{"formula": "RuIrO4", "sg": "Cmmm", "case": "+1% uniaxial strain along [010]", "xc": "OFR2", "volume [Å3/atom]": 11}
{"formula": "ordered Cd0.4Hg0.6S0.2Te0.8", "sg": "Cm, monoclinic", "case": "uniaxial strain ε = -0.8% along [010]", "xc": "PET-MAD-S 1.6+D3(BJ) (machine-learned potential)", "volume [Å3/atom]": 33}
{"formula": "HgCu2GeSSe3", "sg": "Cm, monoclinic", "case": "at 2 gigapascals", "xc": "DFT-LDA", "volume [Å3/atom]": 21}
{"formula": "Ga5Fe2Zr4", "sg": "P2/m, monoclinic", "xc": "r2SCAN meta-GGA", "volume [Å3/atom]": 18}
{"formula": "barium orthosilicate (Ba2SiO4)", "sg": "I-43d, cubic", "xc": "r²SCAN0", "volume [Å3/atom]": 17, "expt.": "Ba2SiO4 (Pnma): volume = 15.84 Å³/atom (diffraction)"}
{"formula": "Al2PtIr", "sg": "Cmme, orthorhombic", "xc": "r²SCAN+SOC", "volume [Å3/atom]": 14}
{"formula": "La4Ni3Ge", "sg": "Pmm2", "xc": "r2SCAN meta-GGA", "volume [Å3/atom]": 24}
{"formula": "ZrMoSi2", "sg": "Pmm2", "xc": "PET-OMAD-S (machine-learned potential)", "volume [Å3/atom]": 16}
{"formula": "chalcopyrite copper indium sulfide", "xc": "r²SCAN+rVV10", "volume [Å3/atom]": 21, "expt.": "volume = 21.20 Å³/atom (diffraction)"}
{"formula": "Li3CuFe2O6", "sg": "C2/m", "xc": "r²SCAN+U", "volume [Å3/atom]": 9}
{"formula": "BiRbK2F6", "sg": "R3, rhombohedral", "case": "+3% isotropic strain within the (11-20) plane", "xc": "r2SCAN meta-GGA", "volume [Å3/atom]": 21}
{"formula": "Cs2TlFeF6", "sg": "Fm-3m", "xc": "r²SCAN+U", "volume [Å3/atom]": 20}